Q: What does r²SCAN+rVV10 shifted to the HSE06 gap give for C15H12BF4N3O [P-1]?
A: The refractive index extrapolated to infinite wavelength is 1.86, the electronic part of the relative permittivity (εel) is 3.45, the real part of the complex refractive index at 589 nm is 1.97, the long-wavelength birefringence is 0.579, the birefringence value (Δn) at λ = 589 nm is 0.714 and the Vd is 7.6.

Task: estimate the r²SCAN+rVV10 result for the (31-2) face of monoclinic SbS2 [No. 12] (S termination above S, S and SbS, from the bulk band edges).
Answer: surface ionization potential (IP) 5.23 eV

Task: estimate the a hybrid's calculation of manganese's light (HSE06 ΔSCF on r²SCAN+U's structure, scaled to measurement) result for orthorhombic Ca2BiO2(AsO4) [No. 36].
Answer: Mn²⁺ emission energy 1.938 eV

Q: What does r²SCAN give for orthorhombic Ba4B2ON4 [No. 64]?
A: The mean force-constant self-term for Ba is 89 N/m, the mean force-constant self-term for B is 583 N/m, the mean force-constant self-term for O is 81 N/m and the mean force-constant self-term for N is 311 N/m.